When KSbSe<sub>2</sub> (space group R-3m, rhombohedral) is calculated with r2SCAN+rVV10, averaged at 300 K, the mean hole effective mass m<sub>h</sub>* is 1.13 m0. We ran GGA-PBEsol on half-Heusler InLiSi (remark: without LO-TO splitting) and found that its highest phonon wavenumber at q = 0 (without LO–TO splitting) is 300 cm⁻¹. When Ba2MnFeO6 (space group R-3m) is calculated with r2SCAN+U, the volume is 13.0 Å3/atom. We ran HSE on niobium(V) oxide (space group P2/m, monoclinic) and found that its net magnetic moment μ is 0.00 μ_B/atom. We ran r²SCAN on BeHf (space group Pm-3m, cubic) and found that its net magnetic moment μ is 0.00 μ_B/atom. When Bi<sub>5</sub>Hg<sub>2</sub>Li<sub>3</sub>Na<sub>2</sub> (space group I4mm, tetragonal) is calculated with r2SCAN+rVV10, the formation energy is -0.32 eV per atom. We ran GGA-PBEsol on SrRh2 (space group Fd-3m) (remark: without LO-TO splitting) and found that its highest phonon wavenumber at q = 0 (without LO–TO splitting) is 229 cm⁻¹. When tungsten (space group Im-3m, cubic) is calculated with AM05, the electronic density of states near the Fermi level (within about 0.2 eV) is 0.456 states/eV per atom, the average Fermi velocity is 8.231 10⁵ m/s, the direction-averaged Drude plasma frequency is 7.773 eV and the direction-averaged resistivity scaling figure of merit (ρ<sub>0λ</sub>) is 7.979 10⁻¹⁶ Ω m². When it is measured, the plasma energy is 7 eV (infrared surface-wave interferometry). When W (Im-3m) is measured, the product of resistivity and mean free path is 10.1 10⁻¹⁶ Ω m² (film, by Fuchs' model, Fuchs-Sondheimer fit of resistivity against thickness). We ran GGA-PBEsol on AuAgTe4 (space group P2/c) (-4.5% biaxial strain in the (100) plane) and found that its a is 8.900 Å, its lattice constant b is 4.170 Å, its unit cell dimension c is 9.648 Å, its theoretical density is 9.043 g cm⁻³, its mean nearest-neighbor separation is 2.793 Å and its shortest Ag–X distance (X in the first shell) is 2.813 Å. Experiment gives AuAgTe4 (P2/c) b = 4.478 Å (X-ray structure refinement, on the paper's own axes). Experiment gives unstrained AuAgTe4 (P2/c) a density of 8.1 g/cm³. When layered LCO (space group R-3m, rhombohedral) (-0.75% (0001) biaxial strain) is calculated with GGA-PBEsol (remark: without LO-TO splitting), the highest phonon wavenumber at q = 0 (without LO–TO splitting) is 593 cm⁻¹. Experimentally, unstrained LiCoO2 (R-3m) has a highest zone-centre phonon of 594 cm⁻¹ (powder, Raman mapping). We ran GGA-PBE on NiSc<sub>12</sub>Si<sub>7</sub> (space group Imm2, orthorhombic) (spin polarisation off) and found that its volume is 19.2 Å3/atom. When Al<sub>2</sub>CuAg (space group P3m1, trigonal) is calculated with WC, the average Fermi velocity is 8.604 10⁵ m/s. When the (0001) surface of LiReIr2 (space group P-6m2) is calculated with GGA-PBE, the specific surface energy is 1.21 J m-2. We ran r²SCAN on Mg<sub>5</sub>Lu<sub>2</sub>S<sub>8</sub> (space group Immm, orthorhombic) and found that its theoretical density is 4.11 g cm⁻³, its decomposition energy (negative if stable) is 48 meV per atom and its cohesive energy (E<sub>coh</sub>) is 4.57 eV per atom. When NaN3 (space group R-3m) (at 5 GPa) is calculated with PET-OMAD-S (machine-learned potential), the volume is 12.5 Å3/atom. When a neutral Va<sub>Al</sub> center in 211 MAX phase vanadium aluminum carbide (supercell size: 32 atoms, reference: pure elements) is calculated with GGA-PBEsol (remark: doubtful), the formation enthalpy is 3.14 eV.